Computed values

Q: What does DFT-r2SCAN give for orthorhombic MoPd2Ge3 (molybdenum palladium germanide) (Pmc21, no. 26)?
A: The calculated band gap is 0.00 eV.

Task: estimate the DFT-HSE06 result for uvarovite garnet Ca3Cr2Si3O12.
Answer: volume 10.8 Å³/atom
Experimentally, it has a volume of 10.79 Å³/atom (diffraction).

Q: What does DFT-HSE06 give for Yb on Al's site in amorphous AlN (remark: this method missed its lab check in oxides; a learned potential made the glass; often inside a band)?
A: The standard deviation over sites of the vertical level above valence band (charge 0 to -1) is 0.23 eV.

Task: estimate the DFT-HSE06 result for tetragonal La-Ag compound La5Ag (P4/mmm, no. 123) (+2% biaxial strain in the (110) plane).
Answer: calculated band gap 0.00 eV

Q: What does r2SCAN with HSE06 band edges give for a missing oxygen atom (v_O) in brownmillerite-type Ca2Al2O5 (site 8c at 0.01 0.75 0.24) (remark: further charges may be stable)?
A: The emission width at 300 K (hole capture at charge +1) is 0.78 eV.

Task: estimate the DFT-r2SCAN result for cubic Ti-Ir-Al compound Ti2IrAl (F-43m, no. 216).
Answer: unscreened plasma energy of free electrons 2.72 eV, lowest plasmon 18.84 eV, sunlight absorbed by an opaque piece 50 %, daylight through a 10 nm film 13 % and mean interband ε2 from 800 to 2500 nm 8.0

Task: estimate the r2SCAN+rVV10 result for NbN2F5 (Imm2).
Answer: mean Bader basin volume (Nb) 9.1 Å³, mean Bader basin volume (N) 16.3 Å³ and mean Bader basin volume (F) 15.7 Å³

Task: estimate the r2SCAN+rVV10 shifted to the HSE06 gap result for Ag5Br4F (R3m).
Answer: refractive index at long wavelengths 2.07, electronic permittivity 4.29, refractive index at 589 nm 2.08, birefringence at long wavelengths 0.136, birefringence at 589 nm 0.021 and onset of direct absorption at 1 per μm 1.28 eV